Calculated properties

LaTiSiO5 (C2/c) | r²SCAN+U | shear modulus 49.8 GPa | elastic modulus (E) 134 GPa | Poisson coefficient 0.34 | density 4.91 g/cm³ | B 138 GPa | universal anisotropy 4.2
BaY2F8 (I222) | diffusion Monte Carlo on cohesion (with LDA's fixed nodes, against r²SCAN) | DMC correction to E_coh 0.03 eV per atom
Na3AlH6 (P21/c), valence-band holes | r²SCAN+SOC | S at carrier concentration 1e+18 cm⁻³ and T = 600 K 692 uV/K | S at carrier concentration 1e+19 cm⁻³ and T = 600 K 494 uV/K | S at carrier concentration 1e+20 cm⁻³ and T = 600 K 298 uV/K | S at carrier concentration 1e+21 cm⁻³ and T = 600 K 122 uV/K
Ca5Zn4Ge (P4/mmm), (110) facet, 7.6 Å film | HSEsol | mean density of states in a window of roughly ±0.2 eV centred on E_F 0.570 states/eV per atom
Mg3As2 (Ia-3), Sc on Mg's site, in the growth that favours it most | r²SCAN with HSE06 band edges (remark: further charges may be stable) | formation energy ΔE_f with the Fermi level at the center of the bandgap 0.27 eV
La(HSO4)3 (P63) | DFT-r2SCAN | La 5d electron count per atom (filled states) 1.0 | mean energy of the filled lanthanum 5d states measured from the valence band edge -4.58 eV | La 4f electron count per atom (filled states) 0.2 | mean energy of the filled lanthanum 4f states measured from the valence band edge -2.89 eV | H 1s electron count per atom (filled states) 0.4 | mean energy of the filled hydrogen 1s states measured from the valence band edge -8.18 eV
C14H17FO4 (P-1) | DFT-HSE06 | theoretical bandgap 4.68 eV
InGeO3 (P-31m) | DFT-HSE06 | theoretical minimum direct band gap 3.34 eV | theoretical band gap in the presence of spin-orbit coupling 3.32 eV
Li3NbO3 (R-3) | DFT-r2SCAN | theoretical minimum direct band gap 0.64 eV
CsK4Cl5 (Immm) | r²SCAN+rVV10 | m_e* along a 0.43 m₀ | electron effective mass along b 0.45 m₀ | c-axis electron effective mass 0.47 m₀
PaHI6 (C2/m) | r²SCAN+rVV10 shifted to the HSE06 gap | n_∞ 2.20 | high-frequency dielectric constant 4.85 | index of refraction at 589 nm 2.39 | static electronic birefringence 0.308 | double refraction for 589 nm light 0.403 | photon energy at which the direct absorption coefficient reaches 1 μm⁻¹ 2.46 eV
NaCaNpCl6 (P-31c) | r²SCAN+rVV10 | d_NN(Ca–Cl) 2.72 angstrom | d_NN(Np–Cl) 2.75 angstrom | d_NN(Na–Cl) 2.83 angstrom
Co3Ge (Cmcm), no spin | mBEEF | mean density of states in a window of roughly ±0.2 eV centred on E_F 1.683 states/eV per atom
LiAlBr4 (I-4) | r²SCAN+rVV10 | average volume per atom 29.7 Å3/atom
Co2PaO6 (P-31m) | DFT-HSE06 | theoretical minimum direct band gap 2.25 eV | theoretical band gap in the presence of spin-orbit coupling 2.18 eV
Na2SeO4 (Cmcm), on the lattice of Na2SO4 | DFT-PBEsol | mean nearest-neighbor separation 1.817 angstrom | mean distance between the selenium site and the 4 closest atoms 1.654 angstrom
HfGaAl6 (Cmmm) | DFT-r2SCAN | elastic stiffness C11 150 GPa | elastic stiffness C12 74.9 GPa | elastic stiffness C13 83.0 GPa | elastic stiffness C22 174 GPa | elastic stiffness C23 40.1 GPa | elastic stiffness C33 135 GPa
PrIrP (I41md), (001) facet, top layer Pr, then Ir | DFT-r2SCAN | work function φ 2.37 eV
BaCuOsO6 (C2) | DFT-r2SCAN | energy separation to the next valence band of the same spin 0.44 eV
K3ReH8 (I-42m) | DFT-r2SCAN | n-type DOS effective mass 1.9 m₀ | electron effective density of states (Nc) at 300 K 6.7e+19 per cm³ | energy separation to the next conduction band 0.85 eV | hole eff. mass 9.6 m₀ | hole DOS effective mass 17 m₀ | valence-band effective DOS at 300 K 1.7e+21 per cm³
Ni2PdSn (P4/mmm) | DFT-HSE06 (remark: doubtful: the average over energy may be far from the value at the Fermi level itself, and can even change the other way) | mean density of states in a window of roughly ±0.4 eV centred on E_F 0.439 states/eV per atom
YWN3 (Ia-3) | DFT-r2SCAN | average volume per atom 13.4 Å3/atom
LiAu3Al5 (Imm2) | DFT-r2SCAN | magnetization M 0.00 μB/atom
MgCu2 (P63/mmc) | DFT-r2SCAN | average volume per atom 14.0 Å3/atom; vs measured: MgCu2 (Fd-3m): volume = 14.42 Å³/atom (diffraction)